Calculated properties

crystal	symmetry	experiment	theory	ΔEf [eV atom⁻¹]
Cu3Au-type TiZn3	-	-	r2SCAN	-0.22
ScRe2Si2	Pmmn	-	r2SCAN	-0.27
orthorhombic magnesium orthotitanate	Cmmm, #65	Mg2TiO4 (Fd-3m): formation enthalpy -2164 kJ/mol (298 K)	r2SCAN	-3.08
hexagonal LaPt4Si	P6/mmm, #191	-	r2SCAN	-0.99
trigonal BaSr2CdSi2O8	P-3, #147	-	HSE06	-2.81
OsAsP	Pmn21	-	r2SCAN	-0.44
α-hafnium nitride iodide	-	-	r2SCAN+D4	-1.69
cubic CoPt	Pm-3m, #221	CoPt (P4/mmm): formation enthalpy -25 kJ/mol (thermochemical compilation)	revPBE	0.08